Calculated properties

Q: What does r2SCAN+D3(BJ) give for C4H12Br4FeP (F-43m) (at 1.5 GPa)?
A: The a-axis lattice constant is 10.57 Å, the density is 2.624 g/cc, the mean distance to the closest neighbouring atom is 1.402 Å, the minimum first-shell coordination distance d_min of Fe is 2.327 Å, the d_max from Fe to its first coordination shell is 2.327 Å and the (V − V0)/V0 is -11.22 %.

Task: estimate the r2SCAN+D3(BJ) result for C5H6IN3O2 (P2_12_12_1, #19) (1 GPa).
Answer: a-axis lattice constant 6.635 Å, lattice parameter b 8.560 Å, cell parameter along the c axis 13.52 Å, density 2.310 g/cc, mean distance to the closest neighbouring atom 1.200 Å and minimum first-shell coordination distance d_min of O 1.230 Å
As measured, C5H6IN3O2 (P212121) has a = 6.702, b = 9.243, c = 13.476 Å (single crystal, 173 K, single-crystal X-ray diffraction, on the paper's own axes).

Task: estimate the r²SCAN result for P substituting for Te in Sc7Te (Cmcm) (1 in 4).
Answer: a-axis lattice constant 3.635 Å, lattice parameter b 11.49 Å, cell parameter along the c axis 18.37 Å, mean dopant–neighbour distance over the 11 closest atoms 3.023 Å and per-atom volume change ΔV/V0 -1.631 %

Q: What does r²SCAN give for TiNi6Ge (P4/mmm, #123)?
A: The a-axis lattice constant is 3.560 Å, the cell parameter along the c axis is 7.069 Å, the density is 8.760 g/cc and the mean distance to the closest neighbouring atom is 2.501 Å.